First-principles data

Within r2SCAN, Gd2Zn6Ge3 in #189 is found to have an E_f of -0.44 eV/atom.
La4YAs5 in #87 was studied in r²SCAN+rVV10 (remark: metallic, and in good metals electrons carry most of the heat), where its bulk modulus divided by modulus of rigidity equals 1.59, its longitudinal sound velocity vL equals 4.77 km/s, its transverse elastic wave velocity vt equals 2.79 km/s, its Debye sound velocity vD equals 3.09 km/s, its Debye temperature TD equals 302 K and its lower limit of lattice thermal conductivity equals 0.62 W/(m K).
Within r²SCAN with HSE06 band edges, a vanadium substitutional on Ca in Ca2B6O11 in #14 (on the 4e position, fractional coordinates 0.42, 0.16, 0.64) is found to have a spectral width of the emission at T = 300 K (e⁻ capture, initial q = +1) of 0.81 eV.
Within PBEsol, Cd3Ga3As3SeS2 in #8 is found to have an average electron effective mass of 0.04 m0.
Within r2SCAN, Ba3GaAlSi2 in #44 is found to have an elastic modulus c44 of 22.7 GPa, an elastic modulus c55 of 13.6 GPa and an elastic modulus c66 of 34.3 GPa.
YHgNS in #166 was studied in B3LYP, where its calculated band-gap energy equals 1.11 eV.
GaAl3P3As in #156 was studied in MACE-MPA-0 (machine-learned potential), where its Hill shear modulus equals 40.15 GPa, its Hill-averaged Young's modulus equals 104.4 GPa, its elastic stiffness c11 equals 141.5 GPa, its elastic stiffness c12 equals 66.41 GPa, its elastic stiffness c13 equals 48.38 GPa and its elastic stiffness c33 equals 177.5 GPa.
Within r²SCAN, harmonic, Li2NiSi in #216 is found to have a lowest Γ-point optical phonon frequency (r2SCAN, negative if imaginary) of 227 cm-1, an ω_max(Γ) (r2SCAN, no LO-TO splitting) of 507 cm-1, a lowest r2SCAN vibrational frequency among modes that double the unit cell (negative for an imaginary mode) of 131 cm-1, a frequency of the most unstable phonon mode from r2SCAN (negative, or 0 if all modes are stable) of 0 cm-1, an ω_max (r2SCAN) of 524 cm-1 and an average phonon frequency (r2SCAN) of 310 cm-1.
W2Fe3Si in #194 was studied in r2SCAN, where its V/N equals 12.6 Å3/atom.
Within r2SCAN, Y2Mg3Au4 in #164 is found to have a CIE L* of 82, a redness (a*) of 2, a b* (CIELAB color) of 12 and a CIELAB chroma C* of 13.
Within r2SCAN, YPdAs in #62 (absolute temperature 600 K) is found to have a 50% thermal conductivity accumulation frequency of 42 cm-1 and a 90% thermal conductivity accumulation frequency of 139 cm-1.
Within r2SCAN, Sr3Ga10TiO20 in #12 is found to have a Ga–O nearest-neighbor distance of 1.81 Å, a Ti–O nearest-neighbor distance of 1.92 Å and a Sr–O nearest-neighbor distance of 2.47 Å.
Within LC-ωPBE, BaCu2Se2 in #141 is found to have a V/N of 27.9 Å3/atom. In the lab, BaCu2Se2 (Pnma) shows a volume of 21.78 Å³/atom (diffraction).
Sc2TaRh5B2 in #127 was studied in r2SCAN, where its 450 nm reflectance equals 49 %, its 550 nm reflectance equals 47 %, its 633 nm reflectance equals 47 % and its 650 nm reflectance equals 47 %.
cotunnite-type SnCl2 in #62 (after r2SCAN+rVV10 structural relaxation) was studied in G0W0@r²SCAN, where its calculated band-gap energy equals 4.81 eV. Experimentally, SnCl2 (Pnma) has a band gap of 3.9 eV (300 K, diffuse reflectance).
a-In0.06Ge0.46Se0.48 was studied in r²SCAN+rVV10 (remark: a learned potential made the glass), where its mass density equals 4.93 g cm⁻³.